[PBEsol] antifluorite Li2O: theoretical smallest direct gap = 5.329 eV
[LDA] rhombohedral NaNbO3 (R3c), (11-20) face, slab thickness = 8.1 Å: theoretical smallest direct gap = 2.930 eV [measured: bulk NaNbO3 (Pbcm): smallest direct gap 4.45 eV (295 K, spectroscopic ellipsometry)]
[HSE06@PBE] NaCl-type IK, at p = 3 GPa: theoretical smallest direct gap = 5.371 eV [measured: IK (rocksalt, Fm-3m) at ambient pressure: band gap 6.0 eV]
[HSE06+D3(BJ)] AlGaPSb (P3m1), (11-20) face, slab thickness = 8.2 Å: theoretical smallest direct gap = 1.934 eV
[GFN1-xTB (tight binding)] C2GeSi (P-4m2), [001] axis strained by +1%, remaining dimensions unchanged: theoretical smallest direct gap = 3.156 eV
[HSE06@PBE] MgN2Si (P3m1), at p = 3 GPa: theoretical smallest direct gap = 2.992 eV [measured: MgN2Si (Pna21): smallest direct gap 6.35 eV (film, optical transmittance)]
[PBEsol] Ca2ClN (R-3m): theoretical smallest direct gap = 2.245 eV
[WC] Si7Sn (Amm2), under biaxial strain of +2% in the (001) plane, other dimensions fixed: theoretical smallest direct gap = 0.287 eV
[PBE+D3(BJ)] orthorhombic SiS2 (Ibam), -1.2% biaxial strain in the (100) plane: theoretical smallest direct gap = 2.909 eV
[rev-vdW-DF2] cubic BiK3 (Fm-3m): theoretical smallest direct gap = 0.206 eV
[r²SCAN+rVV10] AlBP2 (R3m): theoretical smallest direct gap = 1.794 eV
[TPSS] Ba2O6TiZr (Fm-3m), [111] axis strained uniaxially by -1.5%: theoretical smallest direct gap = 2.514 eV